Simulation summary

When NaN3 [R-3m] (+0.8% biaxial strain in the (0001) plane) is calculated with DFT-r2SCAN, the lattice constant a is 3.616 Å, the lattice constant c is 15.22 Å, the density is 1.879 g/cm³, the mean distance to the nearest neighbour is 1.507 Å, the shortest distance from Na to its first shell of neighbours is 2.490 Å and the longest distance from Na to its first shell of neighbours is 2.490 Å. Measurements on unstrained NaN3 (NaHF2 type, R-3m) find a = 3.63, c = 15.2 Å (hexagonal axes). Measurements on unstrained NaN3 (hexagonal, R-3m) find a density of 1.846 g/cm³ (293 K).
We ran DFT-PBEsol on trigonal Hg2ZnS3 [P3m1] (remark: doubtful: the gap is so narrow that the bands may be inverted) and found that its hole mass (harmonic mean over directions) is 0.083 m_e.
We ran DFT-r2SCAN on Sc2ZrAs2 [P4/mbm] and found that its formation energy is -1.22 eV per atom.
We ran DFT-PBE on rock-salt ZrN [Fm-3m] (-2.25% biaxial strain in the (001) plane, other dimensions held) and found that its density of states within about 0.2 eV of the Fermi level is 0.321 states/eV per atom, its mean Fermi velocity is 10.35 10⁵ m/s, its Drude plasma energy (mean over directions) is 9.041 eV, its Drude plasma energy (in the basal plane) is 9.119 eV, its Drude plasma energy (along c) is 8.883 eV and its resistivity times mean free path, ρλ (mean over directions) is 6.464 10⁻¹⁶ Ω m². When ZrN (Fm-3m) is measured, the plasma energy is 7.35 eV (film, 295 K, Drude-Lorentz fit to published optical spectra) and the plasma energy is 8.08 eV (film, Drude-Lorentz fit to a published dielectric function).
We ran DFT-r2SCAN on LiZnAl4As5 [I-4] and found that its volume is 21.3 Å³ per atom.
When rhombohedral La2GeI2 [R-3m] is calculated with r2SCAN+D4, the volume is 38.1 Å³ per atom. When it is measured, the volume is 37.51 Å³/atom (diffraction).
When trigonal TiSiC2 [P3m1] is calculated with DFT-PBEsol, the volume is 11.5 Å³ per atom.
We ran DFT-r2SCAN on tetragonal Li2CrH4 [I4/mmm] and found that its density is 1.69 g/cm³ and its cohesive energy is 2.40 eV/atom.
When trigonal potassium tetrasilicate [P-3] is calculated with DFT-HSE06, the theoretical least direct gap is 6.43 eV.
When cubic EuPt3B [Fd-3m] is calculated with DFT-r2SCAN, the largest atomic moment is 6.61 μB, the magnetisation is 0.88 T, the size of the spin polarisation at Fermi level is 58 % and the lead of parallel spins over the best other order is 8 meV per magnetic atom.
We ran mBJ on ordered Hf0.5Zr0.5O2 [Pc] (10 GPa) (remark: doubtful) and found that its hole mass (harmonic mean over directions) is 1.899 m_e.
We ran DFT-r2SCAN on monoclinic LiBiO2 [P2/c] and found that its density is 7.03 g/cm³, its energy above competing phases is -23 meV/atom and its cohesive energy is 3.99 eV/atom.
When orthorhombic PaNpCo2 [P222_1] is calculated with DFT-r2SCAN, the density is 14.78 g/cm³, the energy above competing phases is 101 meV/atom, the cohesive energy is 5.12 eV/atom and the states at Fermi level is 1.11 per eV per atom.
When orthorhombic ordered Zr1.5Ti0.5As [Pmn2_1] is calculated with DFT-r2SCAN, the density is 6.91 g/cm³, the cohesive energy is 5.64 eV/atom and the states at Fermi level is 0.524 per eV per atom.
When orthorhombic Cs2KAuO [Cmcm] is calculated with r2SCAN+rVV10, the magnetic moment is 0.00 μB per atom.
When cubic CeB3C3 [Pm-3n] is calculated with DFT-PBE, the density is 6.00 g/cm³, the energy above competing phases is 317 meV/atom, the cohesive energy is 6.73 eV/atom and the states at Fermi level is 0.86 per eV per atom.
We ran DFT-r2SCAN on cubic ordered Ta0.5Nb0.5Mo [Fm-3m] (in the TaWMo2 lattice) and found that its phonon-limited resistivity at 300 K is 4.1 μΩ cm.
When 2H-zinc(II) selenide (2 GPa) is calculated with DFT-PBEsol, the volume is 21.8 Å³ per atom. Experiment gives ZnSe (P63mc) at ambient pressure a volume of 22.39 Å³/atom (diffraction).
When tetragonal TiTaNbAl5 [P4/mmm] is calculated with DFT-PBEsol, the lowest optical phonon at the zone centre (negative if imaginary) is 136.2 cm⁻¹.
When tetragonal KH4ClF4 [I-42m] is calculated with DFT-HSE06, the theoretical least direct gap is 7.52 eV.
We ran LDA force theorem, Monte Carlo on L10 FeNi [P4/mmm] (transition: Curie) and found that its Curie temperature by the force theorem is 1095 K. Experiment gives Fe0.5Ni0.5 (alloy, γ (disordered fcc), Fm-3m) a Curie temperature of 790 K.
We ran r2SCAN+rVV10 on trigonal CaInSeBr3 [P3m1] and found that its formation energy is -1.54 eV per atom.
We ran DFT-r2SCAN on orthorhombic MoWC [Pmn2_1] and found that its volume is 12.4 Å³ per atom.
When hexagonal SrZnSn [P6_3/mmc] is calculated with r2SCAN+rVV10, the magnetic moment is 0.00 μB per atom.
We ran r2SCAN+D4 on RhTe6Cl3 [R-3c] and found that its electron effective mass is 1.11 electron masses.
We ran DFT-HSE06 on orthorhombic potassium triselenide [Pnma] and found that its formation energy is -0.88 eV per atom.
When cubic LaNi3N [Pm-3m] is calculated with DFT-r2SCAN, the density is 8.31 g/cm³, the cohesive energy is 4.64 eV/atom and the states at Fermi level is 0.227 per eV per atom.
When orthorhombic PrOsIrB2 [Fdd2] is calculated with PBEsol, at 300 K with vibrations, the volume at 300 K with vibrations by PBEsol is 15.05 Å³ per atom.
We ran DFT-HSE06 on trigonal NaAlS2 [P-3m1] and found that its theoretical least direct gap is 4.26 eV.
We ran DFT-r2SCAN on hexagonal CaGaGe [P-6m2] and found that its width of the hyperbolic range of photon energy is 0.11 eV, its chroma C* is 15, its lightness L* is 66, its redness a* is -1, its yellowness b* is -14 and its least plasma energy over polarisations is 3.63 eV.
We ran DFT-r2SCAN on tetragonal KPt4SiAs2 [P4/mmm] (non-spin-polarized) and found that its density is 10.41 g/cm³, its cohesive energy is 4.85 eV/atom and its states at Fermi level is 0.39 per eV per atom.
When tetragonal Li2CdSnS4 [I-42m] is calculated with r2SCAN, for one domain at 0 K, the size of the longitudinal piezoelectric coefficient d along c is 0.0 pC/N.